Simulation summary

crystal & symmetry & case & experimental value & functional & remark & computed band gap [eV] \\
\hline
SnLa$_6$As$_2$Te$_3$ & C2/m & - & - & r2SCAN+rVV10 & - & 0.00 \\
MoWO$_4$ & Amm2 & - & - & DD-RSH-CAM & - & 1.50 \\
τ-manganese aluminum & - & +1% strain along [100], no Poisson relaxation & - & HSE06 & - & 0.00 \\
SrP2O6 & P21/c & - & SrP2O6 (amorphous): optical gap 6.8 eV (metaphosphate glass, thin sample, edge at 180 nm, VUV transmission edge) & HSE06 & - & 7.48 \\
PdHf7Zr8O32 & P1 & - & - & HSE06 & - & 3.16 \\
SrLaAu2P2 & P-3m1 & -1.2% uniaxial strain along [11-20] & - & HSE12s & - & 0.00 \\
CuAgSe$_2$ & C2/m & - & - & HSE06 & - & 0.00 \\
C$_8$H$_8$O$_3$S & P2$_1$/c & - & - & HSE06 & - & 4.12 \\
Ga7AlAs8 & F-43m & - & - & HSE06 & - & 1.41 \\
Hg$_3$AsI$_3$ & Pm & - & - & HSE06 & - & 1.06 \\
Co$_2$Mn$_3$(001) & C2/c & 8.7-Å-thick slab & - & LDA & doubtful & 0.00 \\
spinel CdGa2O4 & Fd-3m & at 4 GPa & CdGa2O4 (Fd-3m) at ambient pressure: band gap 3.5 eV (powder, diffuse reflectance) & PBEsol & - & 1.80 \\
AgZn2InSe4 & I-42m & - & - & HSE06 & - & 1.53 \\
Ca2AuP & P21/m & - & - & r²SCAN & - & 0.79 \\
La5O2NS4 & C2/m & - & - & HSE06+D3 & - & 2.24 \\
IrZr$_3$N & Cmcm & - & - & r²SCAN & - & 0.00 \\
monazite-type BiPO4 & P21/c & - & band gap 3.87 eV (powder, diffuse reflectance) & HSE06 & - & 5.33 \\
TiZr$_2$C$_3$ & P$\bar{3}$m1 & - & - & HSE06 & - & 0.00 \\
CdMnAl4S8 & P-4 & - & - & HSE06 & - & 4.01 \\
Na2Pd(SO4)2 & P-1 & - & - & HSE06 & - & 3.79 \\
As$_8$Te$_3$ & R$\bar{3}$m & (0001) biaxial strain, ε = -1.5% & - & r2SCAN+D3(BJ) & - & 0.00 \\
Zr$_2$Se$_5$ & P2$_1$/m & - & - & r2SCAN+rVV10 & - & 0.52 \\
indium(I) selenide & Cmcm & - & - & HSE06 & - & 0.00 \\
PdPtZr$_2$ & Amm2 & - & - & HISS & - & 0.00 \\
Sr$_3$As & R$\bar{3}$m & - & - & r2SCAN+rVV10 & - & 0.00 \\
C$_{18}$H$_{14}$N$_2$O$_2$ & P$\bar{1}$ & - & - & HSE06 & - & 3.49 \\
Mg2PdSi & R3m & - & - & HSE06 & - & 0.00 \\
Mg2HgAs2 & P3m1 & - & - & HSEsol & - & 0.39 \\
nickel(II) hydroxide & Cm & - & Ni(OH)2 (P-3m1): optical gap 3.7 eV (approximate, p-type, discharged electrode material, optical absorption) & HSE06 & - & 4.95 \\
IrV3O9 & C2/c & - & - & HSE06 & - & 1.65 \\
Hg$_2$PdRb$_2$Cl$_8$ & C2/m & - & - & SCAN+rVV10 & - & 2.17 \\
Li4Zn3S5 & R3m & - & - & r²SCAN & - & 2.79 \\